Calculated properties

r2SCAN with HSE06 band edges run on paracelsian-type SrGa2Si2O8, Al incorporated on the Si sublattice, site 4e at 0.06 0.08 0.74 (remark: further charges may be stable) finished: zero phonon line (electron capture at charge 0) = 3.86 eV, relaxation energy (electron capture at charge 0) = 1.35 eV, mean phonon energy (electron capture at charge 0) = 62 meV, lower bound on the Huang Rhys factor (electron capture at charge 0) = 21.7, classical barrier to nonradiative capture (electron capture at charge 0) = 1.16 eV, emission peak if radiative (electron capture at charge 0) = 2.51 eV
r2SCAN run on xenotime YPO4 (I4_1/amd) finished: gap slope with pressure = 32.8 meV/GPa, calculated gap slope with log volume = -4.76 eV, calculated least direct gap slope with log volume = -5.59 eV, hydrostatic bulk modulus = 145 GPa; vs experimental value: bulk modulus 132 GPa (zircon, ultrasound)
PBEsol run on Mg2HgS2Te (I-4m2) (remark: doubtful) finished: hole mass (harmonic mean over directions) = 0.702 m_e
r2SCAN run on BaAl2Ge2 (P-3m1) finished: bulk modulus = 57 GPa
r2SCAN+rVV10 run on CH6N2 (P2_1/c) (remark: without LO-TO splitting) finished: top optical phonon = 3496 cm-1
r2SCAN run on BaCu2O2 (I4_1/amd) finished: thermal expansion at 300 K (a) = 21.0 ppm/K, thermal expansion at 300 K (b) = 21.0 ppm/K, thermal expansion at 300 K (c) = -11.3 ppm/K
r2SCAN run on Sc2NiAl4Si2 (I4/mmm) finished: field gradient Vzz (Si) = -0.08 ×10²¹ V/m², field gradient's asymmetry (Si) = 0.00
the RPA on the bulk modulus (on r2SCAN's orbitals) run on TaNbOs8 (C2) finished: bulk modulus by the RPA = 360 GPa
vdW-DF3-opt1 run on monazite-type CaSO4, neutral O-site vacancy (site 3 of 4), 24-atom cell finished: calculated widest gap near the Fermi level = 5.251 eV, calculated gap between filled and empty levels = 5.251 eV
r2SCAN+U run on NiSn(PO4)2 (P2_1/m) finished: calculated least direct gap = 3.54 eV, calculated band gap with spin-orbit coupling = 3.50 eV
r2SCAN with HSE06 band edges run on Rb2TbYO4 (P-3m1), vanadium incorporated on the Y sublattice finished: unpaired electrons (charge +2) = 0.00, unpaired electrons (charge +1) = 1, unpaired electrons (charge 0) = 2, unpaired electrons (charge -1) = 3
HSE06 run on melt-quenched amorphous ZrAlO (atomic ratio Zr:Al:O = 18.2:18.2:63.6), Cu interstitial defect (remark: this method failed its lab check; a learned potential made the glass; the carrier often lies away from the defect) finished: standard deviation over sites of the transition level above valence band (+1/0) = 0.14 eV
r2SCAN run on α-Ta2C finished: unscreened plasma energy of free electrons = 3.85 eV, least unscreened plasma energy over polarisations = 3.72 eV, lowest plasmon = 22.66 eV, sunlight absorbed by an opaque piece = 46 %, daylight through a 10 nm film = 24 %, width of hyperbolic range = 0.00 eV
LDA run on Mg4Ce2PtCu (Amm2) finished: density of states within about 0.4 eV of the Fermi level = 2.724 states/eV per atom, spin polarisation near the Fermi level = 43.81 %, largest spin moment on one atom = 0.654 μB
r2SCAN+rVV10 and r2SCAN run on Mg2Sn2AsP3 (C2) finished: electron Frohlich coupling = 0.192, electron polaron binding = 7.9 meV, electron polaron mass = 0.16 m_e, hole Frohlich coupling = 0.340, hole polaron binding = 14 meV, mean longitudinal polar phonon = 41 meV
r2SCAN run on LaNi4Rh (Cmmm) finished: electrons per atom (filled shells, La 5d) = 2.4, band centre from the Fermi level (filled shells, La 5d) = -2.79 eV, electrons per atom (filled shells, La 4f) = 0.2, band centre from the Fermi level (filled shells, La 4f) = -1.78 eV, electrons per atom (filled shells, Ni 3d) = 8.8, band centre from the Fermi level (filled shells, Ni 3d) = -1.86 eV
r2SCAN+rVV10 run on melt-quenched amorphous Zn-Mg-O (cation ratio Zn:Mg = 79:21) (remark: a learned potential made the glass) finished: density = 4.973 g/cm³, Young's modulus = 91.701 GPa, mean coordination of the cations = 4.103, mean bond length = 1.981 Å, formation energy = -1.786 eV/atom
r2SCAN+rVV10 run on TiPt2SSe5 (P3m1) finished: density of states within about 0.2 eV of the Fermi level = 0.127 states/eV per atom
r2SCAN+rVV10 run on MgFeSb6 (C2/m) finished: states at Fermi level with spin-orbit coupling = 0.35 per eV per atom
r2SCAN run on PtVS2 (P6_3/mmc) finished: nearest neighbours (Pt–S) = 2.27 Å, nearest neighbours (V–S) = 2.31 Å
r2SCAN+rVV10 run on Sr3P2 (Ia-3) finished: bulk modulus = 36 GPa
r2SCAN run on GaBAs2 (Cm), on the lattice of AlBAs2 finished: calculated smallest direct gap = 0.550 eV
r2SCAN+rVV10 run on Na3TaSeS3 (R3m) finished: distance to the next valence band = 0.00 eV
r2SCAN run on RbLiZn2O3 (P4_2/mnm), at 300 K finished: frequency below which heat is carried (50%) = 50 cm-1, frequency below which heat is carried (90%) = 137 cm-1
HSE06 run on wurtzite GaN (P63mc), P on N's site next to Sc on Ga's site finished: net spin moment (charge +1) = 1 μB, net spin moment (charge 0) = 0 μB
PBEsol run on TiSe2 (Pbcn), -2.4% biaxial strain in the (001) plane finished: lowest optical phonon at the zone centre (negative if imaginary) = 74.89 cm⁻¹
r2SCAN run on Mg2TiRh4In (P4/mmm) finished: permittivity at 633 nm (ε1) = 5.2, permittivity at 633 nm (ε2) = 22
r2SCAN with HSE06 band edges run on wurtzite-stannite Cu2HgGeS4 (Pmn2_1), antisite Hg on the Cu sublattice (remark: further charges may be stable) finished: transition level above valence band (+1/0) = 1.18 eV, transition level below conduction band (+1/0) = 0.01 eV
r2SCAN run on V2FePt (P4/mmm) finished: plasma frequency = 5.17 eV, rms Fermi velocity = 4.17 ×10⁵ m/s, resistivity times mean free path = 8.15 ×10⁻¹⁶ Ω m², lowest plasma frequency = 4.52 eV, highest plasma frequency = 6.27 eV, resistivity times mean free path along best axis = 5.79 ×10⁻¹⁶ Ω m²
r2SCAN+U run on CdVF6 (P-1) finished: gap slope with pressure = -26.3 meV/GPa, calculated gap slope with log volume = 0.45 eV, calculated least direct gap slope with log volume = 0.21 eV, log moment slope with log volume = 0.00, hydrostatic bulk modulus = 17.0 GPa
r2SCAN run on Hf4NbIn3 (P4/mmm) finished: mean interband ε2 from 800 to 2500 nm = 36
r2SCAN+rVV10 with HSE06 band edges run on arsenic(01-12)–monolayer gallium(II) sulfide interface (remark: this method failed a lab check: a barrier's change between two contacts, against spectra) finished: electron barrier = 0.911 eV, hole barrier = 2.363 eV